First-principles data

monoclinic AgAu3Sn [P21/m, #11], without spin polarization by r2SCAN meta-GGA → calculated density 14.58 g/cm^3, cohesive energy per atom 3.32 eV/atom, density of states at the Fermi level 0.29 per eV per atom
cubic rubidium hexafluorozirconate [Fm-3m, #225] by r²SCAN+U → calculated density 3.65 g/cm^3, signed distance to the hull of all other phases (positive above) 58 meV/atom
trigonal LaAl2Ge2 [P-3m1, #164] by DFT (PBEsol) → calculated density 5.104 g/cm^3, mean distance to the closest neighbouring atom 2.661 Å, cell length a 4.279 Å, unit-cell parameter c 6.938 Å, ⟨d⟩ from the La site to its 6 NNs 3.095 Å [experiment: a = 4.297, c = 7.013 Å (diffraction)]
orthorhombic ScIr4Zn3 [Cmmm, #65] by r2SCAN meta-GGA → calculated density 14.76 g/cm^3, cohesive energy per atom 5.06 eV/atom, density of states at the Fermi level 0.39 per eV per atom
monoclinic As2O2Cl6 [C2/m, #12] by r²SCAN+rVV10 → calculated density 2.58 g/cm^3, signed distance to the hull of all other phases (positive above) 21 meV/atom, cohesive energy per atom 2.79 eV/atom
trigonal Ba7CaYFe [P-3m1, #164] by r2SCAN meta-GGA → calculated density 3.52 g/cm^3, cohesive energy per atom 2.49 eV/atom
BaSrZr2O6 [Cmcm] by r2SCAN meta-GGA → calculated density 5.80 g/cm^3, signed distance to the hull of all other phases (positive above) 14 meV/atom, cohesive energy per atom 6.81 eV/atom
orthorhombic Ti2MoB4 [Imm2, #44] by r2SCAN meta-GGA → calculated density 5.86 g/cm^3, signed distance to the hull of all other phases (positive above) 12 meV/atom, cohesive energy per atom 6.64 eV/atom, density of states at the Fermi level 0.10 per eV per atom
monoclinic Cd5Se4I2 [Pm, #6] by optB86b-vdW → calculated density 5.38 g/cm^3, signed distance to the hull of all other phases (positive above) 37 meV/atom
Y3Al7C7 [P-3] by r2SCAN meta-GGA → calculated density 4.05 g/cm^3, cohesive energy per atom 5.71 eV/atom, density of states at the Fermi level 0.145 per eV per atom
Mg4Rh7As6 [Im-3m] by r2SCAN meta-GGA → calculated density 7.96 g/cm^3, signed distance to the hull of all other phases (positive above) -74 meV/atom, cohesive energy per atom 4.36 eV/atom, density of states at the Fermi level 0.33 per eV per atom
cubic La3HgN [Pm-3m, #221] by r2SCAN meta-GGA → calculated density 7.89 g/cm^3, signed distance to the hull of all other phases (positive above) -67 meV/atom, cohesive energy per atom 4.32 eV/atom, density of states at the Fermi level 0.76 per eV per atom
rhombohedral Na11Au9 [R-3m, #166] by r2SCAN meta-GGA → calculated density 7.83 g/cm^3, cohesive energy per atom 2.44 eV/atom, density of states at the Fermi level 0.29 per eV per atom
orthorhombic scandium fluoride [Pnma, #62] by r2SCAN meta-GGA → calculated density 3.98 g/cm^3, cohesive energy per atom 5.89 eV/atom [experiment: density 4 g/cm³ (ScF3(II), orthorhombic, X-ray density, metastable phase made at 100 kbar); ScF3 (Pm-3m): cohesive energy 5.86 eV per atom (heats of formation)]
CsRbBe2O3 [C2/m] by r²SCAN+rVV10 → calculated density 3.95 g/cm^3, signed distance to the hull of all other phases (positive above) 33 meV/atom, cohesive energy per atom 4.85 eV/atom
monoclinic manganese sesquioxide [Cc, #9] by r²SCAN+U → calculated density 5.06 g/cm^3 [experiment: Mn2O3 (phase not stated): density 4.89 g/cm³ (298 K)]
triclinic BiAl4Se5 [P1, #1] by r²SCAN+rVV10 → calculated density 4.54 g/cm^3, signed distance to the hull of all other phases (positive above) 83 meV/atom, cohesive energy per atom 3.85 eV/atom
rhombohedral TiNbN2 [R3m, #160] by r2SCAN meta-GGA → calculated density 6.87 g/cm^3, signed distance to the hull of all other phases (positive above) 80 meV/atom, cohesive energy per atom 6.73 eV/atom, density of states at the Fermi level 0.44 per eV per atom
trigonal Lu2CuSe3Cl [P3m1, #156] by r²SCAN+rVV10 → calculated density 6.81 g/cm^3, signed distance to the hull of all other phases (positive above) 77 meV/atom, cohesive energy per atom 4.95 eV/atom
tetragonal Ag2NdO4 [I41/a, #88] by DFT (PBE) → calculated density 7.32 g/cm^3, signed distance to the hull of all other phases (positive above) -18 meV/atom, density of states at the Fermi level 0.57 per eV per atom
orthorhombic slaked lime [Pna21, #33] by r²SCAN+D3 → calculated density 2.38 g/cm^3, signed distance to the hull of all other phases (positive above) 37 meV/atom [experiment: Ca(OH)2 (P-3m1): density 2.2 g/cm³ (relative density)]
tetragonal GdMg [P4/mmm, #123] by r2SCAN meta-GGA → calculated density 5.33 g/cm^3, signed distance to the hull of all other phases (positive above) -13 meV/atom, cohesive energy per atom 2.96 eV/atom, density of states at the Fermi level 0.72 per eV per atom [experiment: GdMg (CsCl type, Pm-3m): density 5.442 g/cm³ (powder, 302 K, X-ray diffraction)]
rhombohedral NaTbS2 [R-3m, #166] by r²SCAN+rVV10 → calculated density 4.56 g/cm^3, signed distance to the hull of all other phases (positive above) -135 meV/atom
monoclinic RbCuBr2Cl3 [C2/c, #15] by r²SCAN+rVV10 → calculated density 3.47 g/cm^3, signed distance to the hull of all other phases (positive above) 69 meV/atom, cohesive energy per atom 2.66 eV/atom
Ag2TiIn [I4/mmm] by r2SCAN meta-GGA → calculated density 8.65 g/cm^3, cohesive energy per atom 3.23 eV/atom, density of states at the Fermi level 0.40 per eV per atom
NaLaGe2 [Cmcm] by DFT (PBE) → calculated density 4.78 g/cm^3, signed distance to the hull of all other phases (positive above) 120 meV/atom, cohesive energy per atom 3.62 eV/atom, density of states at the Fermi level 0.28 per eV per atom
NiFeBO4 [Pnma] by r2SCAN meta-GGA → calculated density 5.03 g/cm^3, signed distance to the hull of all other phases (positive above) -13 meV/atom, cohesive energy per atom 5.73 eV/atom
hexagonal RbAuTe [P-6m2, #187] by r²SCAN+rVV10 → calculated density 6.90 g/cm^3, cohesive energy per atom 3.12 eV/atom, density of states at the Fermi level 0.027 per eV per atom
perovskite sodium nickel fluoride by r²SCAN+rVV10 → calculated density 4.17 g/cm^3, signed distance to the hull of all other phases (positive above) -25 meV/atom, cohesive energy per atom 4.34 eV/atom
Ge(PO4)(OH) [Cc] by r²SCAN+D4 → calculated density 3.92 g/cm^3, signed distance to the hull of all other phases (positive above) -22 meV/atom
tetragonal Cs3LuCl6 [I4/m, #87] by r²SCAN+rVV10 → calculated density 3.58 g/cm^3, signed distance to the hull of all other phases (positive above) 42 meV/atom, cohesive energy per atom 3.98 eV/atom
trigonal Zn3Te2Se [P3m1, #156] by r²SCAN+rVV10 → calculated density 5.60 g/cm^3, signed distance to the hull of all other phases (positive above) 26 meV/atom, cohesive energy per atom 2.73 eV/atom